We ran r2SCAN meta-GGA on orthorhombic Er2Co2Al (Immm, orthorhombic) and found that its cell volume per atom is 18.0 A^3/atom.

When tetragonal InAl2PAs2 (I-4m2, tetragonal) (uniaxial [110] strain of -3%) is calculated with DFT (PBEsol), the cell volume per atom is 23.4 A^3/atom.

We ran r2SCAN+rVV10 on ThTcCl (R-3m) and found that its cell volume per atom is 25.8 A^3/atom.

We ran r2SCAN+D3(BJ) on monoclinic W3S5Te (Cm, monoclinic) and found that its cell volume per atom is 19.4 A^3/atom.

When orthorhombic Cr2SnSe5 (Cmc21, orthorhombic) is calculated with r2SCAN+rVV10, the cell volume per atom is 22.5 A^3/atom.

We ran r2SCAN+rVV10 on trigonal CdScInCl6 (P312, trigonal) and found that its cell volume per atom is 28.5 A^3/atom.

In the lab, unstrained In (I4/mmm) shows a volume of 25.49 Å³/atom (diffraction). We ran r2SCAN meta-GGA on tetragonal In (I4/mmm, tetragonal) (uniaxial [110] strain of -0.8%) and found that its cell volume per atom is 26.2 A^3/atom.

When monoclinic MgMnF5 (C2/c, monoclinic) is calculated with r2SCAN+rVV10, the cell volume per atom is 11.9 A^3/atom.